First-principles data

At the r2SCAN meta-GGA level, PbNi₄Ce (F-43m) shows an enthalpy of formation of -0.22 eV per atom.
According to r²SCAN+U, Ag₂CrO₄ (disilver chromate) (I-42d) has an enthalpy of formation of -1.09 eV per atom. In the lab, Ag2CrO4 (Pnma) shows a formation enthalpy of -731.5 kJ/mol (298 K, Barin's thermochemical tables).
According to MACE-MPA-0 (machine-learned potential), ZrZnLa₂O₆ (R-3) has an enthalpy of formation of -3.13 eV per atom.
According to r2SCAN meta-GGA, Al₃AgCo (P3m1) has an enthalpy of formation of -0.24 eV per atom.
At the r²SCAN+rVV10 level, KAuO₂ (potassium aurate(III)) (Pmmm) shows an enthalpy of formation of -0.94 eV per atom.
At the DFT (PBE) level, Zr6BSe3 (P6322) shows an enthalpy of formation of -0.90 eV per atom.
At the r2SCAN meta-GGA level, BaNH (barium imide) (R3m) shows an enthalpy of formation of -0.70 eV per atom. Experiment gives BaNH (Fm-3m) a formation enthalpy of -53.8 kcal/mol (298 K).
At the r²SCAN+rVV10 level, Li2Hg2Te3 (Imm2) shows an enthalpy of formation of -0.45 eV per atom.
At the r2SCAN meta-GGA level, Be₂CoAs (P4/nmm) shows an enthalpy of formation of 0.01 eV per atom.
According to r2SCAN meta-GGA, CeZnAsN (P4/nmm) has an enthalpy of formation of -1.15 eV per atom.
According to r2SCAN meta-GGA, SbF₃ (Swarts reagent) (Aea2) has an enthalpy of formation of -2.48 eV per atom. In the lab, SbF3 (orthorhombic, Ama2) shows a formation enthalpy of -915.5 kJ/mol (298 K).
According to r²SCAN+U, LaCoAlCmO₆ (P2₁) has an enthalpy of formation of -3.05 eV per atom.